Calculated properties

| formula | theory | DOS within ~0.2 eV of E<sub>F</sub> [states/eV per atom] | Fermi-surface average of v<sub>F</sub> [10⁵ m/s] | directionally averaged bare plasma frequency [eV] | directionally averaged resistivity–mean free path product [10⁻¹⁶ Ω m²] | measured |
|---|---|---|---|---|---|---|
| bcc sodium | optB88-vdW | 0.426 | 11.44 | 6.255 | 13.81 | plasma energy 5.91 eV (from optical plasma edge, core polarisation neglected) |
| body-centered cubic molybdenum | PBEsol | 0.621 | 8.056 | 8.841 | 5.856 | plasma energy 5.78 eV (from infrared Drude fit, optical); Mo (Im-3m): product of resistivity and mean free path 7.7 10⁻¹⁶ Ω m² (film, 295 K, by Fuchs' model, Fuchs-Sondheimer fit of resistivity against thickness) |